In the laboratory, CaCO3 (R-3c, hexagonal axes, Z = 6, 297 K, diffraction) shows a volume of the unit cell of 367.6 Å³.
In the laboratory, K2Te (Fm-3m, Z = 4, diffraction) shows a volume of the unit cell of 558.1 Å³.
According to lab measurements, MgB2 (P6/mmm, Z = 1, 295 K, powder XRD) has a volume of the unit cell of 29.01 Å³.
According to lab measurements, MgNi (P4/mmm, Z = 1) has a volume of the unit cell of 28.44 Å³.
In the laboratory, TiO (fcc, Fm-3m, 8 atoms per cell, decreases with increasing oxygen content) shows a volume of the unit cell of 72.51 Å³.
According to lab measurements, La2MgRhO6 (P21/c, 20 atoms per cell, diffraction) has a volume of the unit cell of 247.4 Å³.
According to lab measurements, Ba5Al5Sn (P-6m2, Z = 1, diffraction) has a volume of the unit cell of 351.6 Å³.
In the laboratory, TiN (NaCl type, Fm-3m, 8 atoms per cell, 298 K, 50.0 at.% N) shows a volume of the unit cell of 76.28 Å³.
In the laboratory, GdFe4As12 (filled skutterudite, Im-3, 34 atoms per cell, polycrystal, powder X-ray diffraction) shows a volume of the unit cell of 572.3 Å³.
In the laboratory, CoSb3 (Im-3, 32 atoms per cell, diffraction) shows a volume of the unit cell of 758.1 Å³.
In the laboratory, DyNiB4 (I4/mmm, 48 atoms per cell, 298 K) shows a volume of the unit cell of 484 Å³.
In the laboratory, Tl2Ba2CaCu2O8 (2212, tetragonal, I4/mmm, 30 atoms per cell) shows a volume of the unit cell of 438 Å³.
In the laboratory, PdGa (FeSi type (B20), P213, Z = 4) shows a volume of the unit cell of 116.2 Å³.
In the laboratory, Zn4P6N12O (I-43m, 46 atoms per cell) shows a volume of the unit cell of 560 Å³.
In the laboratory, CsGdS2 (R-3m, hexagonal axes, 12 atoms per cell) shows a volume of the unit cell of 352.8 Å³.
In the laboratory, Ca3Al2Si3O12 (Ia-3d, Z = 8, 293 K, diffraction) shows a volume of the unit cell of 1569 Å³.
In the laboratory, Co2Nb (Cu2Mg type (C15), Fd-3m, Z = 8) shows a volume of the unit cell of 306.2 Å³.
According to lab measurements, ErAl3 (Cu3Au type, Pm-3m, 4 atoms per cell) has a volume of the unit cell of 74.94 Å³.
According to lab measurements, YbO (Fm-3m, 8 atoms per cell, diffraction) has a volume of the unit cell of 114.8 Å³.
According to lab measurements, AgC5O3N3H6 (P1, 72 atoms per cell, 173 K, diffraction) has a volume of the unit cell of 757.1 Å³.
According to lab measurements, Er (hcp, P63/mmc, 2 atoms per cell, X-ray diffraction) has a volume of the unit cell of 60.38 Å³.
According to lab measurements, Tc (P63/mmc, 2 atoms per cell, 295 K) has a volume of the unit cell of 28.62 Å³.
In the laboratory, FeHo6Sb2 (Fe2P type, P-62m, Z = 1, powder XRD Rietveld) shows a volume of the unit cell of 237.3 Å³.
According to lab measurements, Bi4Ge3O12 (eulytite, I-43d, Z = 4, 573 K, neutron diffraction) has a volume of the unit cell of 1171 Å³.
In the laboratory, YB2Ru3 (P6/mmm, 6 atoms per cell, 295 K, powder X-ray diffraction) shows a volume of the unit cell of 78.66 Å³.
According to lab measurements, LaSF (P4/nmm, 6 atoms per cell, diffraction) has a volume of the unit cell of 113.7 Å³.
According to lab measurements, NbS2 (3R, R3m, hexagonal axes, 9 atoms per cell) has a volume of the unit cell of 169 Å³.
In the laboratory, YbIn4Pt (Cmcm, 24 atoms per cell, diffraction) shows a volume of the unit cell of 552.9 Å³.
In the laboratory, Sr2NiO2Cu2Se2 (tetragonal Sr2Mn3Sb2O2 type, I4/mmm, 18 atoms per cell, 300 K, combined synchrotron X-ray and neutron powder diffraction) shows a volume of the unit cell of 298.4 Å³.
According to lab measurements, Li (bcc, Im-3m, 2 atoms per cell, 298 K, isotope 7Li) has a volume of the unit cell of 43.23 Å³.
According to lab measurements, C11H7ClO3 (P-1, Z = 2, 100 K, diffraction) has a volume of the unit cell of 461.1 Å³.
In the laboratory, Ba3Te2O9 (P63/mmc, Z = 2, diffraction) shows a volume of the unit cell of 425.4 Å³.